Simulation summary

LaBO3 [R-3c], atoms: as cut by G₀W₀@r2SCAN => theoretical G₀W₀ quasiparticle band gap 7.16 eV
BiO2 [C2/c] by G₀W₀@r2SCAN => theoretical G₀W₀ quasiparticle band gap 2.51 eV [experimental value: band gap = 2.0 eV (powder)]